DFT results

Measurements on unstrained ZnS (F-43m) find a thermal conductivity of 27 W/(m K) (m-ZnS grade). Measurements on unstrained ZnS (sphalerite, F-43m) find a thermal conductivity of 26.6 W/(m K) (single crystal, 273 K). PBEsol predicts that zinc-blende ZnS in F-43m (uniaxial [111] strain of -0.8%) has a minimum optical phonon frequency ω_min at the Γ point (imaginary modes negative) of 283.3 cm^-1, a κ_l,avg (300 K) of 44.29 W m-1 K-1, a lattice thermal conductivity κ_⊥ (normal to c) at 300 K of 44.72 W m-1 K-1, a c-axis phonon thermal conductivity κ_ph at T = 300 K of 43.44 W m-1 K-1 and an isotropic average of the lattice thermal conductivity tensor at 300 K in the absence of isotopic disorder of 51.81 W m-1 K-1. PBE+D3 gives a sheet of CuSnO2 in P4mm (3 layers) a cleavage energy E_cl of 0.47 J m⁻². r²SCAN gives ReRuP in Pnma an E_form of -0.34 eV atom⁻¹. PBEsol predicts that IrCuBe2 in P4/mmm has an electrical resistivity of a square nanowire 8 nm wide at 300 K of 19.4 μΩ·cm. In the lab, GaBr2 (phase not stated) shows a density of 3.471 g/cm³. r2SCAN+rVV10 gives gallium(II) bromide in Pnna a calculated density of 4.15 g cm⁻³, a formation energy ΔE_cp relative to the most competing phases of 21 meV atom⁻¹ and an E_coh of 2.82 eV atom⁻¹. r2SCANh gives RbLuW₂O₈ in Pbcn a magnetic moment of 0.00 μB/atom. vdW-DF-C09 gives a sheet of rhombohedral graphite (carbon) in R-3m (2-layer-thick film) a cleavage energy E_cl of 0.97 J m⁻². r2SCAN+rVV10 gives KCrTe3 in Cmcm a calculated density of 5.07 g cm⁻³, an E_coh of 3.06 eV atom⁻¹ and an electronic DOS g(E_F) of 0.26 per eV per atom. Experiment gives K2AgNbS4 (Fddd) a volume of 27.62 Å³/atom (diffraction). r2SCAN+rVV10 gives K₂AgNbS₄ in Fddd an average volume per atom of 26.9 Å³ per atom. r²SCAN predicts that 9R metallic lithium has an in-plane ρλ product of 9.643 10⁻¹⁶ Ω m² and an out-of-plane (c-axis) ρλ product of 9.906 10⁻¹⁶ Ω m². Measurements on unstrained CdSe (hexagonal, P63mc) find a band gap of 1.7 eV. PBEsol+D3(BJ) predicts that cadmoselite (cadmium(II) selenide) ([0001] axis strained by +1%, remaining dimensions unchanged) has a calculated bandgap energy of 0.74 eV. As measured, bulk AgGaS2 (I-42d) has a band gap of 2.7 eV. PBE0@PBE gives the (110) surface of chalcopyrite AgGaS2 in I-42d (6.1 Å film) a calculated minimum direct energy gap of 3.766 eV. PBEsol gives RePtAl₂ in Fm-3m a calculated density of 13.05 g cm⁻³ and an electronic DOS g(E_F) of 0.31 per eV per atom. PBE predicts that Be₃B₂O₃N₂ in Cmc2₁ has a shear modulus of 218 GPa and a Young's modulus of 513 GPa. As measured, FeO(OH) (α (goethite), Pnma) has an ordered moment of 4 μB (for Fe). r2SCAN+U predicts that ε-iron(III) oxide-hydroxide has a site magnetic moment (max.) of 3.94 μ_B and an E(lowest non-FM order) − E(FM) of -186 meV per magnetic atom. G0W0 from r2SCAN (with r2SCAN's spin-orbit coupling added) predicts that bismuth(III) phosphate in I4₁/amd has a calculated E_g^dir (G0W0+SOC) of 5.87 eV and a calculated energy difference between the lowest direct and fundamental quasiparticle gaps (G₀W₀ including spin–orbit coupling) of 0.03 eV. r²SCAN predicts that PtHg in R-3m has a calculated bandgap energy of 0.00 eV. r²SCAN predicts that IrCuGa2 in P4/mmm (on the lattice of IrCuAl2) has an electronic density of states near the Fermi level (within about 0.2 eV) of 0.316 states/eV per atom, an average v_F of 5.778 10⁵ m/s, an unscreened plasma energy averaged over polarisation directions of 5.272 eV, an ω_p (basal plane) of 4.845 eV, a free-carrier plasma energy in the c direction of 6.037 eV and an orientationally averaged ρλ figure of merit of 13.27 10⁻¹⁶ Ω m². r²SCAN predicts that Ni₃Ga₃Ge₄ in Im-3m has a calculated density of 7.55 g cm⁻³, a formation energy ΔE_cp relative to the most competing phases of 132 meV atom⁻¹, an E_coh of 3.93 eV atom⁻¹ and an electronic DOS g(E_F) of 0.29 per eV per atom. HSE06 predicts that LiLaO(OH)₂ in P2₁ has a magnetic moment of 0.00 μB/atom. PBEsol gives YCdPb in F-43m a minimum optical phonon frequency ω_min at the Γ point (imaginary modes negative) of 101.5 cm^-1. r²SCAN predicts that BaSrSn₂N₄ in I-4 has a calculated density of 6.04 g cm⁻³, a formation energy ΔE_cp relative to the most competing phases of 58 meV atom⁻¹ and an E_coh of 4.14 eV atom⁻¹. PBEsol gives Na2Ag2Sn in R-3m a calculated bandgap energy of 0.00 eV. DD-r2SCANH with spin-orbit coupling predicts that RbKO in R-3m has a DD-r²SCANH direct–fundamental gap difference E_g,dir − E_g of 0.28 eV. When Te2Br (Pnma) is measured, the density is 5.61 g/cm³ (single crystal, observed density, direct density measurement). r2SCAN+rVV10 gives ditellurium bromide in Cm a calculated density of 5.39 g cm⁻³ and an E_coh of 2.32 eV atom⁻¹. r²SCAN predicts that CaZn(SeO3)2 in P21/c has a magnetic moment of 0.00 μB/atom. PBEsol predicts that BAl2AsSb2 in I-4m2 has a calculated bandgap energy of 0.00 eV. r2SCAN+rVV10 gives RaTeI in Pma2 an E_form of -1.72 eV atom⁻¹. r2SCAN+rVV10 gives ordered Mg₀.₂Zn₀.₈S in I-4 a calculated bandgap energy of 2.98 eV. In the lab, MnNiSi (Pnma) shows a saturation moment per atom of 0.773 μB (300 K, at 20 kOe). PBE gives orthorhombic MnNiSi a site magnetic moment (max.) of 2.68 μ_B, a saturation magnetic polarisation J_s of 0.91 T, a magnitude of the spin polarization at the Fermi level of 50 % and an E(lowest non-FM order) − E(FM) of 101 meV per magnetic atom. Measurements on NbSn0.3333 (alloy, Pm-3n) find a formation enthalpy of -21.59 kJ/mol (298 K, Knudsen effusion mass spectrometry at high temperature). PBEsol gives cubic niobium stannide an E_form of -0.22 eV atom⁻¹. scattering in proportion to the density of states in r2SCAN with spin-orbit coupling predicts that marcasite-type iron diphosphide in Pnnm (temperature: 600) has a thermoelectric power of the undoped compound at 600 K, with relaxation time inversely proportional to the density of states of -532 μV K⁻¹.